Computed values

* SnLaLiP2 (C2/m, no. 12): r2SCAN meta-GGA calculated band gap 0.62 eV
* Sn3Cs4Br12 (R-3m, no. 166): HSE06 hybrid DFT calculated band gap 0.68 eV
* AuCrTeSe (R3m): HSE06 hybrid DFT calculated band gap 0.68 eV
* zinc-blende ZnS (F-43m, no. 216), -2.4% [111] uniaxial strain: GW (G₀W₀@PBEsol) calculated band gap 3.30 eV; vs measured: unstrained ZnS (sphalerite, F-43m): band gap 3.67 eV
* AuRb2P (Cmcm, no. 63): HSE06 with spin-orbit coupling calculated band gap 1.38 eV
* BiLuF6 (P-6m2, no. 187): HSE06 hybrid DFT calculated band gap 6.97 eV
* K2Ga3 (I4/mmm): HSE06 hybrid DFT calculated band gap 0.72 eV
* MgSeO3 (Pnma, no. 62): HSE06 hybrid DFT calculated band gap 5.60 eV
* Ga3La2Ge4 (Cmce, no. 64): r2SCAN meta-GGA calculated band gap 0.00 eV
* AlGa2PAs2 (P3m1, no. 156), -1.2% [0001] uniaxial strain: PBE0@PBE calculated band gap 2.21 eV
* Cu: rVV10 calculated band gap 0.00 eV; vs measured: band gap 0 eV (a metal, no gap)
* As (Cmce): DFT-LDA calculated band gap 0.00 eV; vs measured: band gap 0.29 eV (quoted from a scanning tunnelling study)